First-principles data

Formula & Symmetry & System & Method & Result & experiment \\
\hline
VW & Cmme & - & PBEsol+DMFT & electronic specific heat coefficient 4.482 mJ/(mol K²) & - \\
AgPdO2 & Pmmm & on the lattice of AgCuO2 & PBEsol+DMFT & electronic specific heat coefficient 2.948 mJ/(mol K²) & - \\
W10O29 & P2/m & - & r2SCAN & energy above hull (E_hull) 4 meV/atom; atomisation energy per atom 6.46 eV per atom; DOS at the Fermi level 0.10 per eV per atom; Sommerfeld constant without mass enhancement 9.0 mJ/(mol K²); theoretical density 7.10 g/cm^3; formation energy with SOC -2.296 eV per atom & density = 7.16 g/cm³ (β-tungsten oxide (WO2.9), monoclinic, X-ray), formation enthalpy = -16200 kJ/mol for W20O58 (monoclinic) \\
Ir2NiAgAl4 & Cmmm & - & PBEsol+DMFT & electronic specific heat coefficient 5.672 mJ/(mol K²) & - \\
SrMn4Sb12 & Im-3 & - & r2SCAN & energy above hull (E_hull) 68 meV/atom; atomisation energy per atom 2.86 eV per atom; DOS at the Fermi level 0.42 per eV per atom; Sommerfeld constant without mass enhancement 16.8 mJ/(mol K²); theoretical density 6.57 g/cm^3; formation energy with SOC -0.193 eV per atom & - \\
Ti3Ag & Pm-3n & - & PBEsol+DMFT & electronic specific heat coefficient 13.272 mJ/(mol K²) & - \\
Rb2CuBr3 & Pnma & - & r²SCAN+rVV10 & heat capacity at constant volume (50 K) 91.2 J/(mol K); heat capacity at constant volume (100 K) 129.0 J/(mol K); heat capacity at constant volume (200 K) 144.0 J/(mol K); heat capacity at constant volume (298 K) 147.0 J/(mol K); heat capacity at constant volume (600 K) 148.8 J/(mol K); heat capacity at constant volume (1000 K) 149.4 J/(mol K) & - \\
VWS3Se & P3m1 & at 8 GPa & PBEsol+DMFT & electronic specific heat coefficient 11.202 mJ/(mol K²) & - \\
Ti6Ge5 & Ibam & - & r²SCAN, quasi-harmonic to first order, at constant pressure, with the electrons' part, if any & Cp(300 K) from r2SCAN 261 J/(mol K) & - \\
BaNi3Si2 & C2/m & - & r2SCAN & energy above hull (E_hull) 96 meV/atom; atomisation energy per atom 4.66 eV per atom; DOS at the Fermi level 0.62 per eV per atom; Sommerfeld constant without mass enhancement 8.76 mJ/(mol K²); theoretical density 5.88 g/cm^3 & - \\
ZnMo2O4 & Fd-3m & - & r²SCAN+U & heat capacity at constant volume (50 K) 18.2 J/(mol K); heat capacity at constant volume (100 K) 51.8 J/(mol K); heat capacity at constant volume (200 K) 105.0 J/(mol K); heat capacity at constant volume (298 K) 134.4 J/(mol K); heat capacity at constant volume (600 K) 162.4 J/(mol K); heat capacity at constant volume (1000 K) 170.1 J/(mol K) & - \\
Lu3CuO6 & P-1 & - & r2SCAN & vibrational entropy at 50 K 19 J/(mol K); vibrational entropy at 100 K 59 J/(mol K); vibrational entropy at 200 K 143 J/(mol K); vibrational entropy at 298 K 214 J/(mol K); vibrational entropy at 600 K 367 J/(mol K); vibrational entropy at 1000 K 489 J/(mol K) & - \\
Y2CuSn6 & Cmmm & - & r2SCAN & energy above hull (E_hull) 21 meV/atom; atomisation energy per atom 3.94 eV per atom; DOS at the Fermi level 0.29 per eV per atom; Sommerfeld constant without mass enhancement 6.03 mJ/(mol K²); theoretical density 7.12 g/cm^3; formation energy with SOC -0.419 eV per atom & - \\
CaY2GeC & P4/mmm & - & r2SCAN & energy above hull (E_hull) 86 meV/atom; atomisation energy per atom 4.94 eV per atom; DOS at the Fermi level 0.07 per eV per atom; Sommerfeld constant without mass enhancement 0.85 mJ/(mol K²); theoretical density 4.44 g/cm^3 & - \\
RuPtCuAl3 & Amm2 & - & PBEsol+DMFT & electronic specific heat coefficient 8.184 mJ/(mol K²) & - \\
Fe2SnSi3 & I4mm & - & PBEsol+DMFT & electronic specific heat coefficient 4.086 mJ/(mol K²) & - \\
AgAu6Ga & Amm2 & - & r2SCAN & energy above hull (E_hull) 49 meV/atom; atomisation energy per atom 3.32 eV per atom; DOS at the Fermi level 0.26 per eV per atom; Sommerfeld constant without mass enhancement 4.88 mJ/(mol K²); theoretical density 16.31 g/cm^3; formation energy with SOC -0.041 eV per atom & - \\
Rb2Cd3SiAs4 & Cm & - & r²SCAN+rVV10 & energy above hull (E_hull) 69 meV/atom; atomisation energy per atom 2.63 eV per atom; DOS at the Fermi level 0.10 per eV per atom; Sommerfeld constant without mass enhancement 2.4 mJ/(mol K²); theoretical density 5.05 g/cm^3 & - \\
HfNb2Zn6 & R-3m & - & r2SCAN & energy above hull (E_hull) 96 meV/atom; atomisation energy per atom 3.27 eV per atom; DOS at the Fermi level 0.35 per eV per atom; Sommerfeld constant without mass enhancement 7.47 mJ/(mol K²); theoretical density 8.94 g/cm^3; formation energy with SOC -0.155 eV per atom & - \\
Pd2NbAl & P4/mmm & - & r2SCAN & vibrational entropy at 50 K 10.0 J/(mol K); vibrational entropy at 100 K 39.6 J/(mol K); vibrational entropy at 200 K 91.2 J/(mol K); vibrational entropy at 298 K 127.2 J/(mol K); vibrational entropy at 600 K 194.0 J/(mol K); vibrational entropy at 1000 K 244.4 J/(mol K) & - \\
Ba2Pd4BiSb3 & P-4m2 & - & r²SCAN+rVV10 & energy above hull (E_hull) 2 meV/atom; atomisation energy per atom 4.15 eV per atom; DOS at the Fermi level 0.46 per eV per atom; Sommerfeld constant without mass enhancement 10.9 mJ/(mol K²); theoretical density 8.60 g/cm^3; formation energy with SOC -0.826 eV per atom & - \\
Sr2InGa4Al3 & P-4m2 & - & r2SCAN & energy above hull (E_hull) 35 meV/atom; atomisation energy per atom 3.21 eV per atom; DOS at the Fermi level 0.21 per eV per atom; Sommerfeld constant without mass enhancement 4.9 mJ/(mol K²); theoretical density 4.87 g/cm^3 & - \\
Ni2Sb & P4/nmm & - & r2SCAN & energy above hull (E_hull) 45 meV/atom; atomisation energy per atom 4.07 eV per atom; DOS at the Fermi level 0.68 per eV per atom; Sommerfeld constant without mass enhancement 4.83 mJ/(mol K²); theoretical density 9.26 g/cm^3; formation energy with SOC -0.121 eV per atom & - \\
RbOs2O6 & Fd-3m & - & r2SCAN & energy above hull (E_hull) 0.0 meV/atom; atomisation energy per atom 5.12 eV per atom; DOS at the Fermi level 0.25 per eV per atom; Sommerfeld constant without mass enhancement 5.40 mJ/(mol K²); theoretical density 7.22 g/cm^3; formation energy with SOC -1.347 eV per atom & Sommerfeld coefficient = 44.73 mJ/(mol K²) (below 10 K, by heat-relaxation calorimetry, on 21 small single crystals) \\